Computed values

crystal, space group, system, theory, remark, result, observed
Cs4SSe, "P4/mmm, #123", -, r2SCAN+rVV10, -, enthalpy of formation -1.3 eV per atom, -
YMnGe, P4/nmm, -, r²SCAN, -, Y-4d N(E_F) per eV per Y atom 0.33; Mn-3d N(E_F) per eV per Mn atom 0.31; Ge-4s N(E_F) per eV per Ge atom 0.004; Ge-4p N(E_F) per eV per Ge atom 0.041, -
As2FeO, "Pmc21, #26", "neutral interstitial Cu atom (Cu_{i}), 32-atom host supercell", rVV10, "doubtful: the moment doesn't fit the electron count, so bands are partly filled on this k-mesh", M_tot per cell 0.632 μ_B; largest on-site spin moment 2.856 μ_B, -
CaGa5Ni2, "Immm, #71", -, r²SCAN, "metallic, and in good metals electrons carry most of the heat", K/G 1.78; longitudinal elastic wave velocity (v_l) 4.88 km s⁻¹; shear wave velocity 2.77 km s⁻¹; Debye velocity 3.08 km s⁻¹; Debye temperature (Θ_D) 361 K; minimum lattice thermal conductivity 0.90 W/m-K, -
trirutile F6Fe2Li, "P42/mnm, #136", -, r2SCAN+U shifted to the HSE06 gap, -, calculated energy difference ΔE (absorption onset minus band gap) 0.02 eV; photon energy hν at the 10 per micron onset of direct absorption 0.90 eV; optical absorption coefficient for vertical transitions at a wavelength of 589 nm 0.00 per μm, -
Ag2NOF7, P21, (100) surface, r2SCAN+rVV10, -, VBM depth below vacuum 8.8 eV, -
Cl6CrKV, "P-31c, #163", -, r2SCAN+SOC, -, vanadium orbital moment m_orb for S ∥ c -0.025 μ_B; μ_orb of V (spins ∥ [1 −1 0]) -0.025 μ_B, -
SbSiSe3, R-3, -, HSE06+SOC, -, intrinsic carrier concentration n_i at T = 600 K 3.9e+15 cm^-3; intrinsic carrier concentration n_i at T = 900 K 1.6e+17 cm^-3, -
Ru3Ti2V, "P4/mmm, #123", -, r²SCAN, -, absorption cross section per unit volume of a small sphere in water from 400 to 700 nm 6.4 μm²/μm³; absorption cross section per unit volume of a small sphere in water from 700 to 1350 nm 2.9 μm²/μm³, -
CABB (Cs2AgBiBr6), "Fm-3m, #225", -, RPBE, without LO-TO splitting, highest Γ-point phonon frequency 146 1/cm, "highest zone-centre phonon = 175 cm⁻¹ (single crystal, Raman spectroscopy at 532 nm)"
LaSc3Te6, "C2/m, #12", temperature: 300, r²SCAN, -, "κ_L along the highest-κ direction at 300 K (r2SCAN, BTE) 3.31 W/m-K; r2SCAN-BTE orientationally averaged lattice thermal conductivity at 300 K in the isotopically pure limit 2.73 W/m-K; four-phonon contribution to the total scattering rate of heat-carrying phonons at 300 K (BTE, r2SCAN) 5.0 %; phonon mean free path at 50% cumulative lattice thermal conductivity at 300 K (BTE, r2SCAN) 38.8 nm; BTE-calculated LTC along the a axis at 300 K using r2SCAN 3.30 W/m-K; component of the lattice thermal conductivity tensor along b at 300 K (DFT-r2SCAN, BTE) 2.77 W/m-K", -
RbSc5Te8, "C2/m, #12", -, r2SCAN+SOC, "The undoped crystal's own electrons and holes change the coefficient by 10 μV/K or more up to 10¹⁹ per cm³ at 600 K and up to 10¹⁹ at 900 K, and the second set's often at heavier doping and lower temperature too. Those values hang on the gap, and on giving electrons and holes the same relaxation time. r2SCAN usually makes a gap too narrow. HSE06 gives these bands a gap of 0.71 eV", intrinsic thermopower at 300 K 245 μV/K; intrinsic thermopower at 600 K 133 μV/K; intrinsic thermopower at 900 K 97 μV/K, -
Ag2Cu, "I4/mmm, #139", -, r²SCAN, -, worst-axis resistivity scaling figure of merit ρ_0 × λ 9.79 ×10⁻¹⁶ Ω m², -
Gd3O6Y, "R-3, #148", T/K = 600, r²SCAN, -, phonon frequency below which 50% of the heat is carried for a grain size of 100 nm 63 1/cm; phonon frequency below which 90% of the heat is carried for a grain size of 100 nm 141 1/cm, -
diplatinum silicide (Pt2Si), "I4/mmm, #139", Se in dilute solid solution, r²SCAN, it replaces Si; with a chemical potential of -1.88 eV for the replaced atom, solution energy referenced to the solute's elemental chemical potential 1.64 eV, -
Ga2Al2P3Sb, P3m1, -, r²SCAN, -, min. optical phonon freq. at Γ (imag. as negative) 49.69 1/cm; average lattice thermal conductivity at 300 K 30.09 W/m-K; 300 K lattice thermal conductivity (LTC) transverse to the c axis 37.42 W/m-K; lattice contribution to the c-axis thermal conductivity at 300 K 15.42 W/m-K; orientation-averaged phonon thermal conductivity at 300 K for isotopically pure material 30.73 W/m-K, -